Calculated properties

compound  symmetry  case  method  remark  result  measured
rhombohedral Gd3YO6  R-3  -  r²SCAN  -  MFP below which phonons contribute 50% of κ_lat at 300 K (r²SCAN, BTE) 111.3 nm; 4-phonon to total scattering rate ratio for heat-carrying modes (phonon BTE, r2SCAN, 300 K) 2.6 %  -
monoclinic Ag2TcF7  C2/c  -  r²SCAN  -  antiferromagnetic-to-paramagnetic transition temperature 5.2 K; magnetic ordering temperature in the mean-field approximation 9.6 K; θCW -9.9 K; energy width of the spin-wave spectrum 3.1 meV; largest spin-wave velocity 1.6 km/s; slowest spin-wave velocity vsw 0.64 km/s  -
hexagonal NaO  P63/mmc  at 3 gigapascals  r²SCAN  without LO-TO splitting  highest optical phonon frequency at Γ 796 cm^-1  NaO (P-62m) at ambient pressure: highest zone-centre phonon = 794 cm⁻¹ (powder, Raman)
triclinic C11H12N4O3S  P-1  -  r2SCAN+rVV10  -  elastic stiffness constant C44 6.8 GPa; elastic stiffness constant C55 9.1 GPa; elastic stiffness constant C66 8.4 GPa; elastic stiffness constant C14 0.8 GPa; elastic stiffness constant C15 5.4 GPa; elastic stiffness constant C16 4.0 GPa  -
monoclinic Ba2B6O9(OH)4  P21  r2SCAN-optimized structure  HISS  -  calculated minimum direct band gap 8.19 eV  -
ReAlSi  P4/nmm  -  r²SCAN  -  average partial charge on rhenium by Bader partitioning -2.06 e; average partial charge on aluminum by Bader partitioning 1.69 e; average partial charge on silicon by Bader partitioning 0.36 e  -
monoclinic Li4NiPd3O8  C2/m  -  r2SCAN+U shifted to the HSE06 gap  -  calculated offset of the absorption onset above the band gap 0.57 eV; absorption threshold for vertical transitions at α = 10 μm⁻¹ 2.62 eV; linear absorption coefficient (direct transitions, 589 nm) 1.4 per μm; maximum theoretical PV efficiency for a 0.5-micrometer-thick absorber (direct absorption only) 14.1 %  -
monoclinic Mg2Te2O7  Cm  Va_Te defect, site 2a: 0.72 0 0.37  r2SCAN with HSE06 band edges  -  no. of unpaired electrons for defect charge +1 1; no. of unpaired electrons for defect charge -1 1; no. of unpaired electrons for defect charge -2 0.00  -
orthorhombic CrFe  Cmme  -  r²SCAN  -  shear modulus 109 GPa; Young's modulus of elasticity 281 GPa; ν 0.28; crystallographic density Dx 7.85 g/cc; bulk modulus 216 GPa; universal elastic anisotropy index 0.03  -
rhombohedral In3Al2P3As2  R3m  at 6 gigapascals  r²SCAN  -  lowest zone-center optical phonon frequency (negative if imaginary) 33.17 cm^-1  -
monoclinic CaGeSe2  Pm  -  HSE06  -  calculated smallest direct gap 1.073 eV  -
Cs2PdPo2  Immm  -  r2SCAN+rVV10  -  average partial charge on cesium by Bader partitioning 0.72 e; average partial charge on palladium by Bader partitioning -0.31 e; average partial charge on polonium by Bader partitioning -0.57 e  -
orthorhombic CaLa6Zn5  Cmmm  -  r²SCAN  -  EFG Vzz (Ca) 0.85 ×10²¹ V/m²; Ca-site field-gradient asymmetry parameter 0.39; magnitude of the Ca quadrupole coupling constant 0.837 MHz; highest zero-field quadrupole resonance frequency of the Ca nuclei 0.177 MHz  -
C18H18Bi2Br6S4  P-1  -  r2SCAN+rVV10  -  elastic stiffness constant C44 9.6 GPa; elastic stiffness constant C55 13.3 GPa; elastic stiffness constant C66 8.1 GPa; elastic stiffness constant C14 4.8 GPa; elastic stiffness constant C15 -10.2 GPa; elastic stiffness constant C16 -4.7 GPa  -
Pb5Bi2S8  P-3m1  -  r2SCAN+rVV10  -  bulk modulus B 46 GPa  -
MnTeO4  P2/c  -  r2SCAN+U  -  bulk modulus B 140 GPa  -